Na2H2P2O7·6H2O (C2/c) | r2SCAN+rVV10 | electron mass (at 13° from the normal to the bc plane): 0.54 m_e | electron mass (across that direction): 0.52 m_e
Au1 Sc1 Si1 (P-6m2) | r2SCAN | absorption of a small sphere in water (400 to 700 nm): 12 μm²/μm³ | absorption of a small sphere in water (700 to 1350 nm): 3.0 μm²/μm³
Ge3 Ni2 Pt1 Si3 (Amm2), at 16 GPa | r2SCAN | longest distance from Ni to its first shell of neighbours: 2.738 Å | change in volume: -11.28 %
MnFePo2 (Pccm) | r2SCAN+rVV10 | formation energy: -0.06 eV/atom
Ti6IrHg (Pm-3) | r2SCAN | nearest neighbours (Ti–Ti): 2.42 Å | nearest neighbours (Ti–Ir): 2.82 Å | nearest neighbours (Ti–Hg): 2.87 Å
S2 Ta3 Te4 (P3m1) | r2SCAN+rVV10 | net magnetic moment: 0.23 μB/atom
C18H12N6NiS4 (P-1) | r2SCAN+rVV10 | mean electron effective mass: 8.90 m_e
SO2 (P212121), +1.5% shear strain between [001] and [010] | TPSSh | calculated band gap: 3.98 eV
Cl4 Fe1 Rb1 (Pnma) | r2SCAN+U+rVV10 | Curie Weiss temperature: -37 K
Co1 F6 K2 Na1 (Immm) | r2SCAN+U | formation energy: -2.78 eV/atom
Cs1 Ge2 I7 Rb2 (C2/m) | r2SCAN+rVV10 | field gradient Vzz (Cs): 1.54 ×10²¹ V/m² | field gradient's asymmetry (Cs): 0.24 | quadrupole coupling size (Cs): 0.128 MHz | highest NQR line (Cs): 0.027 MHz | field gradient Vzz (Rb): -1.14 ×10²¹ V/m² | field gradient's asymmetry (Rb): 0.10
LaInSnBi (Pmmm) | r2SCAN+rVV10 | reflectance (450 nm): 60 % | reflectance (550 nm): 66 % | reflectance (633 nm): 69 % | reflectance (650 nm): 70 %
I3 Nb1 Te1 (P2/c) | HSE06 | calculated band gap: 1.22 eV
cubic BaSnO3 (Pm-3m) | HSE06 | calculated smallest direct gap: 3.026 eV; vs experiment: smallest direct gap = 3.1 eV (cubic perovskite, single crystal, optical transmission)
Y2PdAu (Fm-3m), (110) surface, sites: 2 | RPA, on RPBE's structures | adsorption energy of H in the RPA: -0.64 eV | adsorption energy of CO in the RPA: -0.88 eV | adsorption energy of H less that of CO in the RPA: 0.25 eV
Ni3 P4 Pt1 Y2 (P-4m2) | r2SCAN | electrons per atom (filled shells, P 3p): 3.7 | band centre from the Fermi level (filled shells, P 3p): -5.07 eV
La3Co2Cu (P21/c) | r2SCAN | nearest neighbours (La–Co): 2.36 Å | nearest neighbours (Co–Cu): 2.41 Å
In1 Sc1 Se2 (R3m) | HSE06 with spin–orbit coupling | undoped Seebeck coefficient (300 K): 108 μV/K | undoped Seebeck coefficient (600 K): 65 μV/K | undoped Seebeck coefficient (900 K): 60 μV/K
La2Zn2Al (C2/m) | r2SCAN | unscreened plasma energy of free electrons: 2.25 eV | least unscreened plasma energy over polarisations: 2.15 eV | lowest plasmon: 12.06 eV | plasmonic quality −ε1/ε2 at 633 nm: 0.14 | sunlight absorbed by an opaque piece: 39 % | daylight through a 10 nm film: 21 %
ordered Hf0.5Zr1.5Ge (Fmm2) | r2SCAN | volume: 19.8 Å³/atom
Ga1 Ni7 (I4/mmm), on the lattice of Fe7Ga | HSEsol | net magnetic moment: 0.75 μB/atom
Ag1 F1 O3 S1 (P21), mobile electrons | r2SCAN with spin–orbit coupling | highest power factor over relaxation time (600 K): 8.5 ×10¹⁰ W/(m K² s) | highest power factor over relaxation time (900 K): 16 ×10¹⁰ W/(m K² s)
Au3 Nb1 (P4/mmm) | HISS | lowest optical phonon at the zone centre (negative if imaginary): 69.81 cm⁻¹
Ga1 Sb16 Si7 Zn8 (I-4), (1 0 5) surface plane | r2SCAN | surface energy: 0.64 J/m2